InNiF6 in P-1, No. 2 by r²SCAN+U => elastic constant C24 20.1 GPa, elastic constant C25 -11.8 GPa, elastic constant C26 -1.6 GPa, elastic constant C34 1.9 GPa, elastic constant C35 -3.8 GPa, elastic constant C36 -1.3 GPa
Zn3MoN4 in Pmn21 by r²SCANh => atomic volume 12 A^3/atom [expt.: volume = 12.33 Å³/atom (295 K, diffraction)]
Ni2Ta5 in I4/mmm, No. 139 by SevenNet-0 (machine-learned potential) => formation energy -0.2 eV/atom
FeSrF4 in I4/mcm, No. 140 by r²SCAN+U => heat capacity per unit mass at constant volume and 298 K 0.605 kJ/(kg K)
KCdI3 in Pnma, ion: Mn2+ by a hybrid's calculation of manganese's light (HSE06 ΔSCF on r²SCAN+U's structure, scaled to measurement) => Eem(Mn²⁺) 1.901 eV
RbMg4Sb3 in P4/mmm by PET-OMat-S (machine-learned potential) => bulk modulus 20 GPa
U2CoS5 in C2/c, No. 15 by r²SCAN => centroid of the occupied S 3p PDOS (EF = 0) -3.49 eV
Hf2TiPd4Sb4 in I-42m by r²SCAN => αe 0.221, electron polaron binding energy Ep 5.6 meV, polaron effective mass m*p (electron) 1.1 m_0, hole Fröhlich parameter αh 0.160, E_bind of the hole polaron 4.0 meV, hole-polaron mass m_pol 0.57 m_0
Ba6Ge3B4N4 in Pm, No. 6 by r²SCAN+rVV10 => ρ 4.64 g/cc, signed distance to the hull of all other phases (positive above) 74 meV atom⁻¹, cohesive energy per atom 5.05 eV/atom, density of states at the Fermi energy 0.02 per eV per atom
LiBC in P-6m2, No. 187 by r²SCAN+rVV10 => total magnetic moment per atom 0.0 μB per atom
AlAsO4(0001) on SiO2(101) [P41212] by r²SCAN+rVV10 => closest atomic contact across the interface 1.60 angstrom
AlZnSr in C2/m, No. 12 by r²SCAN => ωp 3.89 eV, Fermi velocity vF (rms) 5.08 ×10⁵ m/s, product of electrical resistivity ρ and carrier mean free path λ 18.3 ×10⁻¹⁶ Ω m², min. plasma freq. 3.08 eV, highest plasma frequency ωp in any direction 4.35 eV, figure of merit ρλ along the optimal transport axis 15.2 ×10⁻¹⁶ Ω m²